Values from experiment

compound	quadrupole coupling (experimental) [MHz]
LiCoO2 (R-3m, for ¹⁷O, at room temperature, by magic-angle-spinning NMR, on a powder, for O)	1.47
KAlH4 (Pnma, for ³⁹K, at 295 K, by magic-angle-spinning NMR, on a powder, for K)	0.562
TiO2 (P42/mnm, for ⁴⁹Ti, at room temperature, by nuclear magnetic resonance, on a powder, for Ti)	13.8
InI (Cmcm, for ¹¹⁵In, at room temperature, by solid-state NMR, on a powder, for In)	44
MgSO4 (Cmcm, for ³³S, by solid-state NMR, for S)	2.14